First-principles data

beryllium mercury zinc telluride (Be3Hg2ZnTe6) (P3m1)
functional: DFT-HSE06
volume: 28 Å³ per atom

K4Rh3IrSe8 (R-3m)
functional: DFT-r2SCAN
volume: 23 Å³ per atom

Sn2F3Br (Cmcm)
functional: r2SCAN+SOC
volume: 22 Å³ per atom

cubic perovskite CaCoH3
functional: DFT-r2SCAN
volume: 9 Å³ per atom

CaAgTe2 (P4/mmm)
functional: TPSS
volume: 29 Å³ per atom

Ca2HoSbO6 (R3)
functional: DFT-r2SCAN
volume: 13 Å³ per atom

BeIn2SnAs2P2 (C2), at 1 GPa
functional: DFT-r2SCAN
volume: 24 Å³ per atom

Ta-Ru compound Ta3Ru (Immm)
functional: PET-OMAD-S (machine-learned potential)
volume: 17 Å³ per atom

strontium cobalt rhodium silicide (SrCoRhSi2) (I-4m2)
functional: DFT-r2SCAN
volume: 17 Å³ per atom

Sc-Fe-Co compound ScFeCo (Imma)
functional: DFT-r2SCAN
volume: 14 Å³ per atom

ScIn2SiS2 (C2/c), at 1 GPa
functional: DFT-r2SCAN
volume: 22 Å³ per atom

PbMg2Se2Te (P3m1)
functional: SCAN+rVV10
volume: 25 Å³ per atom

calcium copper antimonide (CaCuSb) (P63/mmc)
functional: DFT-r2SCAN
volume: 23 Å³ per atom
experimental value: volume = 23.29 Å³/atom (diffraction)

thulium iridium telluride (TmIrTe) (F-43m)
functional: r2SCAN+rVV10
volume: 22 Å³ per atom

Sr2Y2CP2 (P4/nmm)
functional: DFT-r2SCAN
volume: 29 Å³ per atom

yttrium aluminum nitride (YAl3N4) (I-42m)
functional: DFT-HSE06
volume: 12 Å³ per atom

Y-Zr compound Y3Zr (Pm-3m)
functional: SOGGA
volume: 28 Å³ per atom

Rh-Cu-Sn compound RhCuSn3 (I4mm)
functional: PET-OMat-S (machine-learned potential)
volume: 20 Å³ per atom

Cs-Au-Bi compound Cs2AuBi (Cmcm)
functional: DFT-r2SCAN
volume: 45 Å³ per atom

Mg2Ru5SiB2 (P4/mbm)
functional: DFT-r2SCAN
volume: 12 Å³ per atom

platinum ditelluride (PtTe2) (Pnma)
functional: r2SCAN+rVV10
volume: 25 Å³ per atom
experimental value: PtTe2 (P-3m1): volume = 24.43 Å³/atom (diffraction)

calcium lanthanum titanium oxide (CaLa2TiO6) (R-3)
functional: MACE-MPA-0 (machine-learned potential)
volume: 14 Å³ per atom

vivianite (Fe3(PO4)2·8H2O)
functional: r2SCAN+U+rVV10
volume: 8 Å³ per atom
experimental value: volume = 8.38 Å³/atom (diffraction)

barium copper tin fluoride (Ba2CuSn2F14) (C2/c)
functional: DFT-r2SCAN
volume: 15 Å³ per atom

W-Co-Pt compound WCo2Pt (I-4m2), magnetic moments reversed on every other (001) plane
functional: DFT-PBEsol
volume: 13 Å³ per atom

Mg4(CN2)N2 (Pnma)
functional: DFT-r2SCAN
volume: 11 Å³ per atom

Ni-Pt-Zn compound NiPt4Zn3 (I4/mmm)
functional: DFT-r2SCAN
volume: 14 Å³ per atom

NdSiBO5 (P31)
functional: r2SCAN+rVV10
volume: 11 Å³ per atom

Nb2Ru2CN (Pm)
functional: PET-OMat-S (machine-learned potential)
volume: 12 Å³ per atom

zirconium lead carbide (Zr4Pb3C3) (R-3m)
functional: DFT-r2SCAN
volume: 19 Å³ per atom

In3GaP4 (Pmm2)
functional: PET-OMAD-S+D3(BJ) (machine-learned potential)
volume: 23 Å³ per atom

Ta-Re-Mo compound Ta2Re4Mo (C2/m)
functional: HSE12s
volume: 16 Å³ per atom